Simulation summary

When intermetallic HfNb3PdIn (P1, No. 1) is calculated with HSE, the density of states within about 0.4 eV of the Fermi energy is 0.627 states/eV per atom.
We ran r²SCAN+rVV10 with HSE06 band edges on F-43m AlSb(111)A on R-3m Sb2Te3(0001), fit 2 and found that its valence band offset ΔEv (positive if lower in Sb2Te3) is 0.477 eV and its conduction band offset ΔEc (positive if lower in Sb2Te3) is 1.82 eV.
When lanthanum magnesium copper germanide (La2MgCu3Ge4) (P-4m2, No. 115) is calculated with r²SCAN, the elastic stiffness constant C11 is 143 GPa, the elastic stiffness constant C12 is 52.7 GPa, the elastic stiffness constant C13 is 70.0 GPa, the elastic stiffness constant C33 is 128 GPa, the elastic stiffness constant C44 is 63.7 GPa and the elastic stiffness constant C66 is 50.1 GPa.
In the lab, Hf3N4 (I-43d) shows a volume of 10.75 Å³/atom (diffraction). We ran WC on hafnium nitride (Hf3N4) (R-3m, No. 166) and found that its volume per atom is 11.8 Å3/atom.
We ran r²SCAN on intermetallic VNi12Sn3 (P4/mmm, No. 123) and found that its volume-specific absorption cross-section σ_abs/V of a small sphere in H₂O (400–700 nm) is 16 μm²/μm³ and its volume-specific absorption cross-section σ_abs/V of a small sphere in H₂O (700–1350 nm) is 2.7 μm²/μm³.
When hafnium nickel arsenide (HfNi2As) (P63/mmc, No. 194) is calculated with r²SCAN, the volume per atom is 14.0 Å3/atom.
When intermetallic Sc2PdAu (Fm-3m, No. 225) is calculated with r²SCAN, the Sc 3d orbital occupancy per atom is 1.8, the normalized first moment of the occupied Sc 3d projected density of states about EF is -2.42 eV, the Pd 4d orbital occupancy per atom is 9.3, the normalized first moment of the occupied Pd 4d projected density of states about EF is -3.43 eV, the Au 5d orbital occupancy per atom is 9.6 and the normalized first moment of the occupied Au 5d projected density of states about EF is -5.45 eV.
We ran LC-ωPBE on CsRbHCl (R3m, No. 160) and found that its elastic constant C33 is 19.35 GPa, its elastic constant C44 is 9.04 GPa, its Poisson's ratio (Voigt–Reuss–Hill average) is 0.259, its vL (polycrystal) is 2.595 km s⁻¹, its aggregate shear-wave velocity VS is 1.481 km s⁻¹ and its elastic-constant Debye temperature TD is 149.6 K.
We ran r²SCAN+rVV10 on calcium gadolinium copper telluride (CaGdCuTe3) (Cmcm, No. 63) and found that its electron effective mass along a is 0.26 mₑ, its electron effective mass along the b axis is 1.2 mₑ and its me* along c is 3.5 mₑ.
When intermetallic Ba2Ag3ZnSn4 (P-4m2, No. 115) is calculated with r²SCAN, the elastic shear modulus is 20.3 GPa, the Young's modulus (Y) is 54.1 GPa, the Poisson's ratio ν is 0.33, the density ρ is 7.13 g/cm³, the B is 53.8 GPa and the A^U is 0.10.
When zirconium molybdenum nitride (ZrMoN2) (Pnma, No. 62) is calculated with r²SCAN, the volume per atom is 11.0 Å3/atom.
We ran r²SCAN+U on Sr2GaMoO6 (P21/c) and found that its μ_Mo is 0.53 Bohr magnetons.
We ran r²SCAN on K3PtHS2O6Cl2 (Cmc21, No. 36) and found that its E_f is -1.62 eV/atom.
When manganese cobalt germanide (Mn5Co6Ge) (Immm, No. 71) (uniaxial [001] strain of -1%) is calculated with GGA-PBEsol, the calculated Eg is 0.00 eV.
When SnGeOF2 (C2/m) is calculated with r²SCAN+rVV10, the averaged Sn self-IFC is 158 N/m, the averaged Ge self-IFC is 225 N/m, the averaged O self-IFC is 202 N/m and the averaged F self-IFC is 71 N/m.
We ran HSE on praseodymium phosphide (PrP5) (P21/m, No. 11) and found that its intrinsic Seebeck coefficient along the direction of highest electrical conductivity at 300 K is -55 μV K⁻¹, its intrinsic Seebeck coefficient along the direction of highest electrical conductivity at 600 K is -75 μV K⁻¹, its intrinsic Seebeck coefficient along the direction of highest electrical conductivity at 900 K is -82 μV K⁻¹, its intrinsic Seebeck coefficient along the second most conductive axis at 300 K is -654 μV K⁻¹, its intrinsic Seebeck coefficient along the second most conductive axis at 600 K is -395 μV K⁻¹ and its intrinsic Seebeck coefficient along the second most conductive axis at 900 K is -299 μV K⁻¹.